Simulation summary

Within r²SCAN, ZrHf2Ba3O9 (space group P-3m1) is found to have an energy separation ΔE to the next valence band of 0.00 eV.
Within HSE06, V2SnO7 (space group Pa-3) is found to have a computed energy gap of 4.41 eV.
Within r²SCAN+rVV10 with dielectric-dependent hybrid r²SCAN band edges, a hexagonal WSe2 (0001)/trigonal SnSe2 (0001) junction (remark: this method missed its lab check) is found to have a VBM of the film relative to the substrate of 1.02 eV and a CBM of the film relative to the substrate of 1.01 eV.
Within r²SCAN, wurtzite cadmium oxide is found to have a 1D u_rms(Cd) at 298 K of 0.121 Å and a 1D u_rms(O) at 298 K of 0.120 Å.
Within r²SCAN+rVV10, EuPbI4 (space group P2/m) is found to have a size of the spin moment per europium atom with spin-orbit interaction included of 6.89 μB and a net μ_spin (SOC) of 6.97 μB per formula unit.
Within r²SCAN, MnTlBr3 (space group Pm-3m) is found to have a CBM effective mass of 0.76 m_0.
Within r²SCAN, AlMnCu2Se4 (space group I-4) is found to have a 1D u_rms(Cu) at 0 K of 0.052 Å, a 1D u_rms(Mn) at 0 K of 0.050 Å, a 1D u_rms(Al) at 0 K of 0.054 Å and a 1D u_rms(Se) at 0 K of 0.044 Å.
Within r²SCAN, the F_O-F_i associate in IGZO (space group P2/m) (ordered alloy structure) (remark: F_i can rearrange into a lower defect) is found to have a pair binding energy (positive if bound) for (F_O–F_i)^{+1} from F_O^{+1} + F_i^{0} of 0.55 eV and a pair binding energy (positive if bound) for (F_O–F_i)^{0} from F_O^{+1} + F_i^{-1} of 0.89 eV.
Within r²SCAN, Zr9ScO20 (space group P1) is found to have a density of electronic states at εF of 0.24 per eV per atom.
Sb_Se in GeIrSe (space group P21) (lattice site 2a (0.15 0.75 0.62), growth environment most favourable for its incorporation) was studied in r²SCAN with HSE06 band edges, where its formation energy at the VBM for charge state 0 equals 1.43 eV and its formation energy at the VBM for charge state -1 equals 1.44 eV.
NiAs-type SnIr (space group P63/mmc) was studied in r²SCAN, where its ħω_p equals 6.42 eV, its root mean square (RMS) electron velocity on the Fermi surface equals 9.18 ×10⁵ m/s, its product of resistivity and mean free path equals 11.3 ×10⁻¹⁶ Ω m², its lowest Drude plasma frequency equals 5.32 eV, its maximum plasma frequency equals 6.91 eV and its product of resistivity and electron mean free path along the most favourable axis equals 10.1 ×10⁻¹⁶ Ω m².
Within PBEsol, InCuAg2 (space group Pmmm) is found to have an intrinsic resistivity at 300 K of 6.4 μΩ·cm.
Within HSE06, Zr2MgN (space group R-3m) is found to have a computed energy gap of 0.00 eV.
Within GFN1-xTB (tight binding), open-framework Si (Si24) (space group Cmcm) (+0.8% uniaxial strain along [010]) is found to have an average volume per atom of 23.8 Å3/atom. In experiments on unstrained Si (Fd-3m), the volume is 20.02 Å³/atom (298 K, diffraction).
Zn3Cu5Y4 (space group Pm) was studied in r²SCAN, where its ħω_p equals 3.29 eV, its root mean square (RMS) electron velocity on the Fermi surface equals 3.43 ×10⁵ m/s, its product of resistivity and mean free path equals 17.2 ×10⁻¹⁶ Ω m², its lowest Drude plasma frequency equals 2.57 eV, its maximum plasma frequency equals 3.92 eV and its product of resistivity and electron mean free path along the most favourable axis equals 13.1 ×10⁻¹⁶ Ω m².
Within r²SCAN, SnMnAgTlCl6 (space group R3) is found to have an average volume per atom of 26.7 Å3/atom.
Within r²SCAN, GaAu2Sc2 (space group P4/mbm) is found to have an incompressibility of 106 GPa.
IrNiLa2B2N2 (space group P-4m2) was studied in r²SCAN, where its 400–700 nm absorption cross section per volume of a sphere in water in the small-particle limit equals 18 μm²/μm³ and its 700–1350 nm absorption cross section per volume of a sphere in water in the small-particle limit equals 11 μm²/μm³.
Within r²SCAN+rVV10, V2SiSe5 (space group C2/m) (remark: the magnetic order is undecided) is found to have a largest local moment of 2.05 μB, a μ0M of 0.26 T, a magnitude of the spin polarization at the Fermi level of 90 % and an energy gain of the FM state over the most stable alternative spin configuration of 0.0 meV per magnetic atom.
Within r²SCAN with HSE06 band edges, Mg on Li's site in Li4SrP2 (space group R-3m) (site 6c at 0 0 0.14, in the growth that favours it most) is found to have a formation energy at the VBM for charge state +1 of -1.01 eV and a formation energy at the VBM for charge state 0 of 0.61 eV.
SnCrLaCaO6 (space group Pc) was studied in r²SCAN+U, where its size of the spin moment per chromium atom with spin-orbit interaction included equals 2.43 μB and its net μ_spin (SOC) equals 3.00 μB per formula unit.
Pu2K2O7 (space group P21/m) was studied in r²SCAN+U, where its average Bader charge of K equals 0.88 e, its average Bader charge of Pu equals 2.72 e and its average Bader charge of O equals -1.03 e.
CuAgSn2N2O2 (space group Pm) was studied in r²SCAN, where its lowest ω_opt(Γ) (< 0 if imaginary) equals 49.10 cm^-1.
ZnSiSb2 (space group I-42d) (at 600 K) was studied in r²SCAN+rVV10, where its frequency ω at which the normalized cumulative κL reaches 50% equals 34 cm^-1 and its frequency ω at which the normalized cumulative κL reaches 90% equals 87 cm^-1.
Al3RuHf2 (space group P63/mmc) was studied in PBEsol, where its computed energy gap equals 0.00 eV.
Within PET-OMat-S (machine-learned potential), Sn2AgCdSr (space group I-4m2) is found to have a Voigt–Reuss–Hill shear modulus of 13.01 GPa, a Hill Young's modulus EH of 35.47 GPa, a second-order elastic constant C11 of 65.83 GPa, a second-order elastic constant C12 of 26.21 GPa, a second-order elastic constant C13 of 31.83 GPa and a second-order elastic constant C33 of 80.11 GPa.
Within r²SCAN+U, V2Mn2CsO7Cl (space group Pma2) is found to have a zz component of the Cs electric-field-gradient tensor in its principal axis system of 3.85 ×10²¹ V/m², a quadrupole asymmetry parameter for cesium of 0.87, a Cs quadrupolar coupling constant CQ (absolute value) of 0.319 MHz, a highest ν_NQR(Cs) of 0.063 MHz, a zz component of the V electric-field-gradient tensor in its principal axis system of 2.49 ×10²¹ V/m² and a quadrupole asymmetry parameter for vanadium of 0.38.
The Ge 3d level in tetragonal Nb5Ge3 (reference: germanium, in space group 227) was studied in r²SCAN, where its Fermi-level-referenced binding energy (BE) equals 28.61 eV, its core-level ΔEb equals -0.75 eV, its core-level binding energy shift due to initial-state effects equals -0.50 eV and its final-state contribution to the CLS equals -0.26 eV.
Within r²SCAN, Pd2IrHf (space group P4/mmm) is found to have an imaginary part of the interband dielectric function at 0.5 eV of 21, an imaginary part of the interband dielectric function at 0.75 eV of 21, an imaginary part of the interband dielectric function at 1 eV of 27, an imaginary part of the interband dielectric function at 1.25 eV of 20, an imaginary part of the interband dielectric function at 1.5 eV of 15 and an imaginary part of the interband dielectric function at 2 eV of 23.
La2GdO3 (space group P-3m1) was studied in r²SCAN, where its incompressibility equals 135 GPa.
Within r²SCAN, Mn2SiB2 (space group Cmmm) is found to have a 400–700 nm absorption cross section per volume of a sphere in water in the small-particle limit of 15 μm²/μm³ and a 700–1350 nm absorption cross section per volume of a sphere in water in the small-particle limit of 5.2 μm²/μm³.
cubic boron arsenide was studied in PBEsol, where its mass density equals 5.25 g/cm^3 and its energy relative to the most stable decomposition products equals 61 meV per atom. Experimentally, BAs (F-43m) has a density of 5.22 g/cm³.